Computed values

monoclinic CuGaTeSe (Cc) was studied in DFT-HSE06, where its calculated Eg equals 1.36 eV. In experiments on CuGaTeSe (I-42d), the band gap is 1.4 eV (film, optical transmittance and reflectance).
Within r2SCAN+rVV10 with HSE06 band edges, the cubic AlSb(110)/chalcopyrite AgGaTe2(110) heterojunction (remark: not checked against measurements) is found to have a VBO (film relative to the substrate) of 0.13 eV and a CBO (film relative to the substrate) of 0.62 eV.
The Sc_{Ni} defect in cubic magnesium nickel oxide Mg6NiO8 (Fm-3m) was studied in the study of a defect (r2SCAN, along one configuration coordinate), where its full width at half height of the defect luminescence band at 300 K equals 0.43 eV and its defect Huang-Rhys factor S equals 5.7.
chalcopyrite copper gallium diselenide was studied in derived from r2SCAN and from the RPA on formation and cohesion (on r2SCAN's orbitals), where its RPA correction to the DFT formation energy equals -0.04 eV atom⁻¹.
Within DFT-PBEsol, tetragonal cerium cobalt ruthenium silicide Ce2CoRuSi2 (P-4m2) is found to have a mean atomic volume of 18.3 Å^3/atom.
WTeSe/Bi2Se3 bilayer was studied in r2SCAN+rVV10 with HSE06 band edges (remark: unreliable, as it has next to no gap; this method failed a lab check: barrier for holes), where its VBO (bottom layer relative to the top layer) equals -0.843 eV.
Within r2SCAN with HSE06's shift, amorphous Sb11Ge6Se73Te10 (remark: a learned potential made the glass) is found to have a real part of the refractive index at 1550 nm of 3.070.
triclinic DyPSeS3 (P-1) was studied in r2SCAN+rVV10, where its nearest-neighbour bond length d(P–S) equals 2.00 angstrom, its nearest-neighbour bond length d(P–Se) equals 2.22 angstrom and its nearest-neighbour bond length d(Dy–S) equals 2.71 angstrom.
Within r2SCAN+SOC, monoclinic CuAuTeSe3 (P21/m) (remark: The undoped crystal's own electrons and holes change the coefficient by 10 μV/K or more up to 10¹⁹ per cm³ at 300 K, up to 10²⁰ at 600 K and up to 10²⁰ at 900 K, and the second set's often at heavier doping and lower temperature too. Those values, of which some even have their sign reversed, hang on the gap, and on giving electrons and holes the same relaxation time. r2SCAN usually makes a gap too narrow. HSE06 gives these bands a gap of 0.37 eV) is found to have a Seebeck coefficient at zero doping and 300 K with 1/τ(E) ∝ DOS(E) of -16 uV/K, a Seebeck coefficient at zero doping and 600 K with 1/τ(E) ∝ DOS(E) of -45 uV/K and a Seebeck coefficient at zero doping and 900 K with 1/τ(E) ∝ DOS(E) of -58 uV/K.
monoclinic sodium nickel fluoride Na2NiF5 (C2/c) was studied in r2SCAN+U, where its splitting between the top valence band and the next same-spin band equals 0.43 eV.
Within OFR2, Pb2CdSnS4 (R3m) is found to have a mean atomic volume of 23.8 Å^3/atom.
Within MS2, triclinic As5P3 (P1) (P1 order with 58% unlike pairs) (remark: doubtful: it includes the strain energy of another functional's geometry) is found to have a formation energy per atom of 0.04 eV atom⁻¹.
Within HSE06+SOC, electrons as charge carriers in rhombohedral silver nitrate (R3c) is found to have a maximum PF/τ at 300 K of 7.3 ×10¹⁰ W/(m K² s), a maximum PF/τ at 600 K of 20 ×10¹⁰ W/(m K² s) and a maximum PF/τ at 900 K of 34 ×10¹⁰ W/(m K² s).
cubic TmMg(110) deposited on cubic GaSb(110) was studied in r2SCAN+rVV10 (remark: this method failed a lab check: work of separation), where its W_sep equals 1.82 J m⁻².
Within DFT-r2SCAN, TaPd5Cu2 (I4/mmm) is found to have a Cu quadrupolar coupling magnitude of 2.76 MHz and a highest nuclear quadrupole resonance frequency of copper of 1.38 MHz.
Within DFT-r2SCAN, orthorhombic Ba-Ni-In compound BaNiIn2 (Cmcm) is found to have a ħω_p (intraband, unscreened) of 3.60 eV, a lowest bare plasma energy over all polarisations of 3.03 eV, a lowest plasmon excitation energy of 10.33 eV, a negative of the ratio of the real to the imaginary part of the permittivity at 633 nm of 0.11, a solar energy absorption of an opaque layer of 44 % and a visible light transmittance of a 10 nm film of 36 %.